Calculated properties

Experiment gives unstrained NiTiO3 (R-3) an ordered moment of 2.25 μB (for Ni). According to DFT-LDA, ilmenite-type nickel titanium oxide (ε_[11̄00] = +1.5%, uniaxial) (remark: not the ground state) has a maximum spin magnetic moment on a single atom of 1.496 μ_B.
According to PBEsol+SOC, C₂H₄N₂NiO₄ (P2₁/c) (remark: not the ground state) has a maximum spin magnetic moment on a single atom of 1.554 μ_B and a magnitude of the largest atomic orbital magnetic moment of 0.156 μ_B.
Experiment gives NiMoO4 (C2/m) an ordered moment of 1.45 μB (for Ni, 1.5 K, neutron powder diffraction). According to vdW-DF2, wolframite-type nickel(II) molybdate (remark: not the ground state) has a maximum spin magnetic moment on a single atom of 1.512 μ_B.
At the HSE level, the (010) surface plane of IrO₄Rb₄ (C2/m) (slab thickness = 6.5 Å) (remark: doubtful: two programs disagree under PBEsol) shows a maximum spin magnetic moment on a single atom of 1.401 μ_B.
At the GGA-PBEsol level, the (110) surface plane of MoO₄Sn (I4₁md) (slab thickness = 4.7 Å) (remark: not the ground state; doubtful) shows a maximum spin magnetic moment on a single atom of 0.000 μ_B.
At the PBEsol+SOC level, Co₂GePdSi₂ (P4/mmm) shows a maximum spin magnetic moment on a single atom of 0.510 μ_B and a magnitude of the largest atomic orbital magnetic moment of 0.023 μ_B.
According to HSE, CrO₈Sn₂Ta (Immm) has a maximum spin magnetic moment on a single atom of 2.602 μ_B.